DFT results

Formula & Symmetry & System & Functional & Result & measured \\
\hline
(100) orthorhombic TiPdSi2 surface & Pmn2_1, #31 & 7.8 Å film & PW91 & electronic density of states near the Fermi level (within about 0.2 eV) 0.469 states/eV per atom & - \\
orthorhombic HfOs2B & Pnma, #62 & - & r2SCAN & ρ 17.75 g/cm^3; E_hull (compound itself excluded from the hull) 119 meV per atom; E_coh 7.67 eV atom⁻¹; electronic DOS g(EF) 0.50 per eV per atom & - \\
α-SnO & - & - & r2SCAN & net magnetic moment μ 0.00 μ_B/atom & - \\
monoclinic Mg7H12F2 & Cm, #8 & - & r²SCAN, on the structure from HSE06, of the electrons alone, at long wavelengths & r2SCAN refractive index 1.534; r2SCAN birefringence 0.193 & - \\
MnNi5Sb2 & P4/nmm & - & PBE & largest atom-resolved magnetic moment 3.12 Bohr magnetons; magnetic polarization J 0.00 T; unsigned degree of spin polarisation at EF 0.0 %; energy advantage of parallel spin alignment over the best alternative arrangement -257 meV per magnetic atom & - \\
cubic GdAg2In & Fm-3m, #225 & - & r²SCAN, harmonic & band-edge frequency ratio f_upper/f_lower of the first phononic bandgap calculated with r2SCAN (1 if no gap exists) 1; maximum phonon energy ħω_max (r²SCAN) 145 cm^-1; lowest zone-center optical phonon frequency from r2SCAN (imaginary modes shown as negative) 88 cm^-1 & - \\
orthorhombic HF & Cmc2_1, #36 & - & PBEsol, harmonic & minimum PBEsol ω_opt at Γ (< 0 if imaginary) 57 cm^-1; GGA-PBEsol frequency of the top Gamma-point phonon excluding the LO shift 2789 cm^-1; minimum phonon wavenumber over wave vectors that double the unit cell (DFT-PBEsol, negative when imaginary) 20 cm^-1; PBEsol frequency of the most unstable phonon mode (negative, or 0 if no mode is unstable) 0 cm^-1; maximum lattice vibrational frequency at the PBEsol level 2929 cm^-1; average phonon wavenumber in GGA-PBEsol 854 cm^-1 & - \\
monoclinic CaNiF5 & C2/c, #15 & - & r²SCAN+U & average volume per atom 13.6 Å³ per atom & - \\
Sc3AsSe2Br2 & Immm & - & a calculation of effective masses (r²SCAN on HSE06+D3's structure, without spin-orbit coupling) & avg. mh* 0.39 m0; electron DOS mass 1.73 m0; m*e along the lightest axis 0.30 m0; heaviest principal electron mass 4.08 m0; vertical energy gap from the conduction band edge to the next band up 0.22 eV; density of states effective mass of holes mdh 1.06 m0 & - \\
B2 TiRe & - & - & r2SCAN & average volume per atom 14.9 Å³ per atom & volume 14.95 Å³/atom (diffraction) \\
Pr2Zn6Ge3 & P-62m & - & PBE & incompressibility 75 GPa & - \\
2H-MoSeS & P6_3mc, #186 & - & HSE06 & calculated band gap Eg 1.36 eV & MoSeS (P3m1): band gap 1.96 eV (film, 1 layer, 13 K, scanning tunnelling spectroscopy) \\